DFT results

Cu3Mg2SbO6 (R-3c)
functional: DFT-r2SCAN
vibrational free energy at 50 K: 67 meV per atom
vibrational free energy at 100 K: 65 meV per atom
vibrational free energy at 200 K: 55 meV per atom
vibrational free energy at 298 K: 38 meV per atom
vibrational free energy at 600 K: -50 meV per atom
vibrational free energy at 1000 K: -222 meV per atom

Ca4Ag5Sn3 (#8)
functional: DFT-r2SCAN
plasma frequency: 2.54 eV
square root of the mean-square Fermi velocity: 4.30 ×10⁵ m/s
resistivity–mean free path product (ρλ): 39.8 ×10⁻¹⁶ Ω m²
lowest plasma frequency ωp: 1.54 eV
largest intraband plasma frequency: 3.36 eV
resistivity × MFP along the best axis: 23.6 ×10⁻¹⁶ Ω m²

Bi7Sb3 (#160)
functional: r2SCAN+rVV10
free-carrier plasma energy without interband screening: 1.91 eV
lowest volume plasmon energy Ep: 14.30 eV
plasmonic quality factor −ε1/ε2 at 633 nm: 0.30
solar energy absorption of an opaque layer: 28 %
daylight transmission at 10 nm thickness: 9 %
width of the energy range where the principal components of Re ε differ in sign: 0.00 eV

Pd(111) on In2O3(0001) (corundum structure)
functional: r2SCAN+rVV10
remark: this method failed a lab check: a work of adhesion's change between two substrates
work of separation: 1.40 J/m^2
work of adhesion Wad (at most 2γ_metal): 1.40 J/m^2
Young's contact angle: 105 °

Y2RuZn (#225)
functional: DFT-r2SCAN
imaginary dielectric function ε2 (interband only) at 0.5 eV: 64
imaginary dielectric function ε2 (interband only) at 0.75 eV: 35
imaginary dielectric function ε2 (interband only) at 1 eV: 14
imaginary dielectric function ε2 (interband only) at 1.25 eV: 18
imaginary dielectric function ε2 (interband only) at 1.5 eV: 14
imaginary dielectric function ε2 (interband only) at 2 eV: 13

Fe3CoPtNi5 (#6)
functional: BEEF-vdW
DOS near EF (about ±0.2 eV): 0.810 states/eV per atom
spin polarization ratio near the Fermi energy: -59.46 %
highest spin moment of any atom: 2.740 μB

Ca2CuO3 (#71)
functional: TPSS
DOS near EF (about ±0.2 eV): 0.118 states/eV per atom

ordered Hg0.75Zn0.25Se (#121)
functional: Stillinger-Weber (force field)
bulk modulus B0: 55 GPa

CoZn3 (I4/mmm)
functional: DFT-r2SCAN
DOS near EF (about ±0.2 eV): 0.535 states/eV per atom
average Fermi velocity: 3.712 10⁵ m/s

Hf3Ti2C2N3 (#44), neutral Va_C (next to 2 Hf and 4 Ti), 50-atom cell
functional: DFT-HSE06
DOS near EF (about ±0.4 eV): 0.235 states/eV per atom

Rb3PrNd2S6 (C2/m)
functional: r2SCAN+rVV10 shifted to the HSE06 gap
refractive index extrapolated to infinite wavelength: 2.16
high-frequency relative permittivity: 4.66
refractive index at 589 nm: 2.27
birefringence in the long-wavelength limit: 0.106
refractive-index anisotropy at 589 nm: 0.135
Abbe number Vd: 14

millerite (NiS)
functional: DFT-PBE
volume: 14 A^3/atom
experiment: volume = 14.02 Å³/atom (diffraction)